Computed values

Crystal & Space group & Case & experiment & Functional & Remark & Result \\
\hline
orthorhombic Mn$_2$CoSi & Pmmm, No. 47 & - & - & r2SCAN & - & worst-axis ρ$_{0λ}$ 23.6 ×10⁻¹⁶ Ω m²; current spin polarization 29 % \\
tetragonal LaCuOSe(102) surface & P4/nmm, No. 129 & - & - & r2SCAN & - & γ$_{surf}$ 0.6 J m⁻² \\
rhombohedral LaCoH$_6$ & R$\bar{3}$m, No. 166 & - & - & HSE06+BSE & doubtful & E$_B$ of the lowest-lying direct exciton 0.643 eV; refractive index at λ = 589 nm from the Bethe–Salpeter equation 2.719 \\
orthorhombic Zr$_2$TiCo$_6$Sn$_3$ & Immm, No. 71 & - & - & BEEF-vdW & - & near-Fermi-level density of states (DOS, window half-width ≈ 0.4 eV) 0.386 states/eV per atom; spin polarization ratio near the Fermi energy 30.78 %; largest local spin magnetic moment μ$_{spin}$ 1.097 Bohr magnetons; energy of mixing ΔE$_{mix}$ (reference states: ZrCo$_2$Sn and TiCo$_2$Sn, both in space group Fm$\bar{3}$m) 6.906 meV/atom \\
hexagonal AuAlS$_2$ & P6$_3$/mmc, No. 194 & at T = 600 K & - & r2SCAN & - & size of cubic forces relative to harmonic forces in per cent for classical thermal motion 24; four-phonon percentage of the total scattering rate of heat-carrying phonons 16; percentage of lattice thermal conductivity from wave-like tunnelling 2 \\
tetragonal Ti$_2$Ni$_2$Rh & P4/mbm, No. 127 & - & - & r2SCAN & - & worst-axis ρ$_{0λ}$ 11.0 ×10⁻¹⁶ Ω m² \\
film of ZrAl$_3$ on Ga$_2$AsP (001) & - & - & - & r²SCAN with HSE06 band edges & this method failed its lab check & n-type barrier height 1.15 eV; p-type barrier height 0.65 eV \\
monoclinic CsTlGeOSe$_2$ & C2/m, No. 12 & - & - & r²SCAN+rVV10 & - & ΔE$_{hull}$ 27 meV/atom; atomization energy per atom 3.66 eV per atom; mass density 5.47 g cm⁻³; DFT+SOC formation energy -1.070 eV per atom \\
wolframite-type GaTaO$_4$ & P2/c, No. 13 & (010) in-plane biaxial strain of +1% & unstrained GaTaO4 (P2/c): band gap 4.61 eV (powder, diffuse reflectance) & r2SCAN & - & computed E$_g$ 4.0 eV \\
Cu3VTe3S & R3m & (02-21) surface, ending in Cu over 2 Cu, from the bulk band edges & - & r2SCAN & - & surface EA 4.8 eV \\
monoclinic Bi$_7$NbSb$_{24}$S$_{48}$ & Cm, No. 8 & - & - & r²SCAN+rVV10 & - & E$_{form}$ -0.3 eV per atom \\
BaAg2HfSe4 & I222 & - & - & r²SCAN and r²SCAN+rVV10 & signs depend on the cell's orientation & r$_{52}$^ion -3.90 pm/V; r$_{41}$^ion -3.15 pm/V; r$_{63}$^ion -3.15 pm/V \\